{"formula": "Cu3VS3Se", "sg": "R3m, no. 160", "case": "uniaxial strain ∥ [11-20]: +1.5%, transverse dimensions constant", "xc": "hybrid DFT (HSE06)", "theoretical VBM–CBM gap [eV]": 1.91}
{"formula": "CoMg", "sg": "Pm-3m, no. 221", "xc": "LAK", "theoretical VBM–CBM gap [eV]": 0.00}
{"formula": "Ta4SiSe8", "sg": "F-43m, no. 216", "xc": "hybrid DFT (HSE06)", "theoretical VBM–CBM gap [eV]": 0.00}
{"formula": "Pb2PtO6", "sg": "P42/mnm, no. 136", "xc": "hybrid DFT (HSE06)", "theoretical VBM–CBM gap [eV]": 0.85}
{"formula": "ScZrFeGe2", "sg": "C2/m, no. 12", "xc": "DFT (r2SCAN)", "theoretical VBM–CBM gap [eV]": 0.00}
{"formula": "FrGdS2", "sg": "R-3m, no. 166", "xc": "hybrid DFT (HSE06)", "theoretical VBM–CBM gap [eV]": 3.02}
{"formula": "AlSbO4", "sg": "Pnc2", "xc": "hybrid DFT (HSE06)", "theoretical VBM–CBM gap [eV]": 3.97}
{"formula": "MoSiC2", "sg": "P63mc, no. 186", "xc": "DFT (r2SCAN)", "theoretical VBM–CBM gap [eV]": 0.00}
{"formula": "MoW5Ir4Ni2", "sg": "Cm, no. 8", "case": "under biaxial strain of +2.4% in the (001) plane", "xc": "DFT (PBEsol)", "theoretical VBM–CBM gap [eV]": 0.00}
{"formula": "CoCuAl2", "sg": "Imm2, no. 44", "xc": "HSE12s", "remark": "doubtful: it relaxed to a cell whose proportions differ from the given one's by over 8%", "theoretical VBM–CBM gap [eV]": 0.00}
{"formula": "ThHfO4", "sg": "P2/c, no. 13", "xc": "hybrid DFT (HSE06)", "theoretical VBM–CBM gap [eV]": 6.35}
{"formula": "Zr2TiS3Se3", "sg": "R3, no. 146", "case": "uniaxially strained by +1% along [11-20]", "xc": "r2SCAN0", "theoretical VBM–CBM gap [eV]": 1.90}
{"formula": "Mg3La3Pt2Ni", "sg": "P-62m, no. 189", "xc": "SCAN", "theoretical VBM–CBM gap [eV]": 0.00}
{"formula": "Ba2Au4Sn3Ge", "sg": "P-4m2, no. 115", "xc": "hybrid DFT (HSE06)", "theoretical VBM–CBM gap [eV]": 0.00}
{"formula": "Ba(ClO4)2", "sg": "Fddd", "xc": "hybrid DFT (HSE06)", "theoretical VBM–CBM gap [eV]": 8.12}
{"formula": "TaCoNiAl", "sg": "F-43m, no. 216", "case": "1/1 superlattice", "xc": "hybrid DFT (HSE06)", "theoretical VBM–CBM gap [eV]": 0.00}
{"formula": "Mg4CuZn (100) surface", "sg": "I422, no. 97", "case": "film thickness 13.1 Å", "xc": "DFT (r2SCAN)", "theoretical VBM–CBM gap [eV]": 0.00}
{"formula": "LiNbO3-type ZnGeO3", "sg": "R3c, no. 161", "xc": "DFT-LDA", "theoretical VBM–CBM gap [eV]": 1.70}
{"formula": "AuInS2", "sg": "R-3m", "case": "+2% uniaxial strain along [0001]", "xc": "LAK", "theoretical VBM–CBM gap [eV]": 1.53}
{"formula": "BiSb5O8S", "sg": "P1, no. 1", "xc": "DD-r2SCANH", "theoretical VBM–CBM gap [eV]": 2.91}
{"formula": "Sr2Pd4PtGe3", "sg": "P-4m2", "xc": "hybrid DFT (HSE06)", "theoretical VBM–CBM gap [eV]": 0.00}
{"formula": "ordered Ti1.5Hf0.5Cu", "sg": "P4/mmm, no. 123", "case": "using the Sc3HfCu2 cell parameters", "xc": "hybrid DFT (HSE06)", "theoretical VBM–CBM gap [eV]": 0.00}
{"formula": "Na2CeBiSe4", "sg": "P2/m", "xc": "r2SCAN+rVV10", "theoretical VBM–CBM gap [eV]": 0.61}
{"formula": "Fe3Co5", "sg": "R-3m, no. 166", "xc": "DFT (r2SCAN)", "theoretical VBM–CBM gap [eV]": 0.00}
{"formula": "Nb3NiAl2N", "sg": "Fd-3m, no. 227", "xc": "DFT (r2SCAN)", "theoretical VBM–CBM gap [eV]": 0.00}
{"formula": "Ca4As2S", "sg": "I-42d, no. 122", "xc": "hybrid DFT (HSE06)", "theoretical VBM–CBM gap [eV]": 2.37}
{"formula": "magnetoplumbite-type SrGa6Al6O19", "xc": "hybrid DFT (HSE06)", "theoretical VBM–CBM gap [eV]": 4.96}
{"formula": "Zn2TaN3", "sg": "Cmc21, no. 36", "expt.": "Zn2TaN3 (alloy, P63mc): band gap = 2.4 eV (film, UV-Vis absorption)", "xc": "GW (G₀W₀@r2SCAN)", "theoretical VBM–CBM gap [eV]": 3.64}
{"formula": "Ag2GeS2Te", "sg": "Cmc21, no. 36", "case": "applied [010]–[001] shear of +3%", "xc": "hybrid DFT (HSE06)", "theoretical VBM–CBM gap [eV]": 1.41}
{"formula": "MnV3Sb2(PO4)6", "sg": "P1, no. 1", "xc": "r2SCAN+U", "theoretical VBM–CBM gap [eV]": 0.46}
{"formula": "MoCr2Si6", "sg": "C222, no. 21", "xc": "hybrid DFT (HSE06)", "theoretical VBM–CBM gap [eV]": 1.11}
{"formula": "TaNbCSe2", "sg": "P3m1, no. 156", "case": "2D form, 3-layer-thick film", "xc": "r2SCAN+D3(BJ)", "theoretical VBM–CBM gap [eV]": 0.00}